| Formula | Symmetry | System | Functional | Remark | Result | experiment |
|---|---|---|---|---|---|---|
| rock salt indium(II) selenide | Fm-3m | - | WC | - | near-Fermi-level density of states (DOS, window half-width ≈ 0.2 eV) 0.499 states/eV per atom; mean Fermi speed 8.359 10⁵ m/s; intraband plasma frequency ω_p (isotropic average) 6.527 eV; directionally averaged resistivity–mean free path product 10.80 10⁻¹⁶ Ω m² | - |
| AlB2-type TaB2 | P6/mmm | at 3 GPa | DFT (PBE) | - | near-Fermi-level density of states (DOS, window half-width ≈ 0.2 eV) 0.349 states/eV per atom; mean Fermi speed 8.559 10⁵ m/s | - |
| gamma-molybdenum monocarbide | - | at 5 gigapascals | DFT (PBE) | - | near-Fermi-level density of states (DOS, window half-width ≈ 0.2 eV) 0.209 states/eV per atom; mean Fermi speed 5.660 10⁵ m/s | - |
| ScVZn2 | P4/mmm | +1.2% shear strain between [100] and [001] | DFT (PBEsol) | - | near-Fermi-level density of states (DOS, window half-width ≈ 0.2 eV) 0.860 states/eV per atom; mean Fermi speed 2.034 10⁵ m/s; near-E_F spin polarization -15.27 %; highest spin moment of any atom 1.348 μB; energy difference ΔE with respect to the unstrained lattice 0.595 meV/atom; shear stress σ_s 1.017 GPa | - |
| ordered Ba0.8Sr0.2 | - | thin (100)-oriented layer, film thickness ~11 Å, {210}-oriented with respect to the parent cubic axes | revPBE | - | near-Fermi-level density of states (DOS, window half-width ≈ 0.2 eV) 0.860 states/eV per atom | - |
| Nb2CAs MAX phase | P63/mmc | - | revPBE | - | near-Fermi-level density of states (DOS, window half-width ≈ 0.2 eV) 0.360 states/eV per atom | - |
| Ti2CN | P-6m2 | - | vdW-DF2 | - | near-Fermi-level density of states (DOS, window half-width ≈ 0.2 eV) 0.414 states/eV per atom; mean Fermi speed 3.986 10⁵ m/s | - |
| TaVCN | P-6m2 | - | DFT (PBEsol) | - | near-Fermi-level density of states (DOS, window half-width ≈ 0.2 eV) 0.478 states/eV per atom; mean Fermi speed 4.726 10⁵ m/s; intraband plasma frequency ω_p (isotropic average) 5.206 eV; in-plane Drude plasma frequency 3.723 eV; c-axis Drude plasma frequency 7.321 eV; directionally averaged resistivity–mean free path product 9.196 10⁻¹⁶ Ω m² | - |
| rock salt tantalum(IV) carbide | - | - | DFT-LDA | - | near-Fermi-level density of states (DOS, window half-width ≈ 0.2 eV) 0.308 states/eV per atom; mean Fermi speed 9.667 10⁵ m/s | - |
| copper (Cu) | - | - | AM05 | - | near-Fermi-level density of states (DOS, window half-width ≈ 0.2 eV) 0.285 states/eV per atom; mean Fermi speed 11.33 10⁵ m/s; intraband plasma frequency ω_p (isotropic average) 9.297 eV; directionally averaged resistivity–mean free path product 6.494 10⁻¹⁶ Ω m² | plasma energy = 9.3 eV (bulk, Drude parameter) |
| TaWN | P3m1 | - | r2SCAN meta-GGA | - | near-Fermi-level density of states (DOS, window half-width ≈ 0.2 eV) 0.566 states/eV per atom; mean Fermi speed 6.417 10⁵ m/s; polycrystalline shear modulus in the Voigt-Reuss-Hill approximation 52.96 GPa; polycrystalline Young's modulus (Hill) 150.5 GPa; elastic constant C11 411.0 GPa; elastic constant C12 220.6 GPa | - |
| Sc2Si | P63/mmc | same cell size and shape as Sc2Al | vdW-DF-cx | - | near-Fermi-level density of states (DOS, window half-width ≈ 0.2 eV) 1.389 states/eV per atom | - |
| TiTaNbC3 | I4mm | - | DFT (PBEsol) | - | near-Fermi-level density of states (DOS, window half-width ≈ 0.2 eV) 0.323 states/eV per atom; polycrystalline shear modulus in the Voigt-Reuss-Hill approximation 223.7 GPa; polycrystalline Young's modulus (Hill) 541.4 GPa; elastic constant C11 597.1 GPa; elastic constant C12 218.8 GPa; elastic constant C13 122.1 GPa | - |
| NiAgCu2 | P4/mmm | - | DFT (PBEsol) | - | near-Fermi-level density of states (DOS, window half-width ≈ 0.2 eV) 0.516 states/eV per atom; mean Fermi speed 4.753 10⁵ m/s; polycrystalline shear modulus in the Voigt-Reuss-Hill approximation 54.40 GPa; polycrystalline Young's modulus (Hill) 147.1 GPa; elastic constant C11 208.6 GPa; elastic constant C12 136.8 GPa | - |
| NiCuAl | P3m1 | - | LDA (VWN) | - | near-Fermi-level density of states (DOS, window half-width ≈ 0.2 eV) 0.530 states/eV per atom; mean Fermi speed 5.007 10⁵ m/s | - |
| NaAlSi | P4/nmm | ε_biax = +1% in the (001) plane | PBE+D3(BJ) | - | near-Fermi-level density of states (DOS, window half-width ≈ 0.2 eV) 0.136 states/eV per atom; energy difference ΔE with respect to the unstrained lattice 1.352 meV/atom; avg. in-plane stress (+ = tension) 1.116 GPa | - |
| Y3PbC | Pm-3m | - | DFT (PBEsol) | - | near-Fermi-level density of states (DOS, window half-width ≈ 0.2 eV) 0.444 states/eV per atom; polycrystalline shear modulus in the Voigt-Reuss-Hill approximation 63.92 GPa; polycrystalline Young's modulus (Hill) 153.3 GPa; elastic constant C11 185.3 GPa; elastic constant C12 34.68 GPa; elastic constant C44 57.30 GPa | - |
| platinum (Pt) | - | [110] axis strained by -2.4%, remaining dimensions unchanged | DFT (PBEsol) | - | near-Fermi-level density of states (DOS, window half-width ≈ 0.2 eV) 1.701 states/eV per atom; mean Fermi speed 4.525 10⁵ m/s; intraband plasma frequency ω_p (isotropic average) 9.137 eV; directionally averaged resistivity–mean free path product 3.427 10⁻¹⁶ Ω m²; energy difference ΔE with respect to the unstrained lattice 11.17 meV/atom; longitudinal stress in uniaxial tension (+) or compression (−) -10.83 GPa | unstrained Pt (Fm-3m): plasma energy = 5.1 eV |
| Cu3Ni | P-6m2 | - | DFT-LDA | - | near-Fermi-level density of states (DOS, window half-width ≈ 0.2 eV) 0.512 states/eV per atom; mean Fermi speed 5.404 10⁵ m/s | - |
| dibarium nitride (Ba2N) | R-3m | ε_biax = +1.2% in the (0001) plane | DFT (PBE) | - | near-Fermi-level density of states (DOS, window half-width ≈ 0.2 eV) 0.600 states/eV per atom; mean Fermi speed 2.831 10⁵ m/s | - |
| Ti3AlC | Pm-3m | -1.5% biaxial strain in the (001) plane | DFT (PBE) | - | near-Fermi-level density of states (DOS, window half-width ≈ 0.2 eV) 0.601 states/eV per atom | - |
| TiMo | Pm-3m | - | DFT (PBE) | - | near-Fermi-level density of states (DOS, window half-width ≈ 0.2 eV) 1.804 states/eV per atom; mean Fermi speed 4.031 10⁵ m/s | - |
| elemental sodium (Na) | Im-3m | ε_biax = +1% in the (110) plane | DFT (PBE) | - | near-Fermi-level density of states (DOS, window half-width ≈ 0.2 eV) 0.458 states/eV per atom; mean Fermi speed 10.72 10⁵ m/s; intraband plasma frequency ω_p (isotropic average) 6.008 eV; directionally averaged resistivity–mean free path product 14.08 10⁻¹⁶ Ω m² | unstrained Na (Im-3m): plasma energy = 5.7 eV (Drude fit to optical data) |
| cubic zirconium(III) nitride | - | - | DFT (PBE) | - | near-Fermi-level density of states (DOS, window half-width ≈ 0.2 eV) 0.323 states/eV per atom; mean Fermi speed 10.45 10⁵ m/s | - |
| PtCoO2 | R-3m | ε_biax = +4.5% in the (0001) plane | r2SCAN meta-GGA | doubtful | near-Fermi-level density of states (DOS, window half-width ≈ 0.2 eV) 0.094 states/eV per atom | - |
| Hf2Ge | I4/mcm | - | WC | - | near-Fermi-level density of states (DOS, window half-width ≈ 0.2 eV) 0.392 states/eV per atom | - |
| hcp hafnium metal | P63/mmc | - | r2SCAN meta-GGA | - | near-Fermi-level density of states (DOS, window half-width ≈ 0.2 eV) 0.693 states/eV per atom; mean Fermi speed 4.389 10⁵ m/s | - |
| Co2NiSi6 | P-3m1 | ε_biax = +1.2% in the (11-20) plane | DFT (PBE) | - | near-Fermi-level density of states (DOS, window half-width ≈ 0.2 eV) 0.237 states/eV per atom; energy difference ΔE with respect to the unstrained lattice 3.419 meV/atom; avg. in-plane stress (+ = tension) 3.625 GPa | - |
| B1 columbium carbide | - | ε_biax = +1% in the (001) plane | PBEsol+SOC | - | near-Fermi-level density of states (DOS, window half-width ≈ 0.2 eV) 0.363 states/eV per atom; mean Fermi speed 8.065 10⁵ m/s | - |
| LiNi2Si | Fm-3m | - | DFT (PBEsol) | - | near-Fermi-level density of states (DOS, window half-width ≈ 0.2 eV) 0.569 states/eV per atom; mean Fermi speed 5.191 10⁵ m/s; polycrystalline shear modulus in the Voigt-Reuss-Hill approximation 69.68 GPa; polycrystalline Young's modulus (Hill) 183.2 GPa; elastic constant C11 202.4 GPa; elastic constant C12 145.9 GPa | - |
| AgAl3 | P-6m2 | - | DFT-LDA | - | near-Fermi-level density of states (DOS, window half-width ≈ 0.2 eV) 0.308 states/eV per atom; mean Fermi speed 10.75 10⁵ m/s | - |
| elemental potassium (K) | Im-3m | -1% uniaxial deformation along [110] | r2SCAN meta-GGA | - | near-Fermi-level density of states (DOS, window half-width ≈ 0.2 eV) 0.711 states/eV per atom; mean Fermi speed 8.919 10⁵ m/s; intraband plasma frequency ω_p (isotropic average) 4.230 eV; directionally averaged resistivity–mean free path product 23.05 10⁻¹⁶ Ω m²; energy difference ΔE with respect to the unstrained lattice -1.022 meV/atom; longitudinal stress in uniaxial tension (+) or compression (−) 0.095 GPa | unstrained K (Im-3m): plasma energy = 3.84 eV (300 K, extrapolated from infrared, Drude fit from infrared) |